DFT results

| formula | symmetry | case | functional | result | expt. |
|---|---|---|---|---|---|
| triclinic potassium gadolinium double molybdate | - | - | HSE06 | theoretical least direct gap 4.92 eV | - |
| C15H15NO6S | P-1, No. 2 | - | HSE06 | theoretical least direct gap 3.46 eV; theoretical band gap with spin-orbit coupling 3.40 eV | - |
| RbCu2H3 | Cmcm, No. 63 | - | HSE06 | theoretical least direct gap 2.85 eV; theoretical band gap with spin-orbit coupling 2.72 eV | - |
| Co5(HPO4)2(PO4)2·4H2O | C2/c, No. 15 | - | HSE06 | theoretical least direct gap 4.85 eV | - |
| MgAl2O4 spinel | Fd-3m | on the r2SCAN structure | an optimally tuned hybrid | theoretical least direct gap 8.99 eV | - |
| Cr8O21 | P-1, No. 2 | - | HSE06 | theoretical least direct gap 2.69 eV | - |
| Ba3BP3O12 | Ibca, No. 73 | - | r²SCAN | theoretical least direct gap 5.81 eV | - |
| RbKZrTe3 | C2/m | - | HSE06 | theoretical least direct gap 1.91 eV; theoretical band gap with spin-orbit coupling 1.54 eV | - |
| Ba2CdNpO6 | P21/c, No. 14 | - | HSE06 | theoretical least direct gap 3.68 eV | - |
| PbFCl-type barium bromide fluoride | - | - | HSE06 | theoretical least direct gap 6.09 eV | optical gap 7.6 eV (excitation spectrum threshold) |
| C10H16O10Zn | P-1 | - | HSE06 | theoretical least direct gap 4.25 eV; theoretical band gap with spin-orbit coupling 4.18 eV | - |
| Cs2MnSnCl6 | Fm-3m, No. 225 | - | r²SCAN+U+rVV10 | theoretical least direct gap 2.94 eV; theoretical band gap with spin-orbit coupling 2.81 eV | - |
| CsLiZrSe3 | P21/m | - | HSE06 | theoretical least direct gap 1.80 eV; theoretical band gap with spin-orbit coupling 1.66 eV; theoretical least direct gap with spin-orbit coupling 1.68 eV | - |
| CsNpF6 | R-3, No. 148 | - | HSE06 | theoretical least direct gap 3.50 eV | - |
| Cs3AuSi4 | Pmmn, No. 59 | - | r²SCAN | theoretical least direct gap 1.15 eV | - |
| La2SeF4 | R-3m, No. 166 | - | HSE06+D3 | theoretical least direct gap 4.32 eV; density 6.29 g/cm³; energy above competing phases -12 meV/atom | - |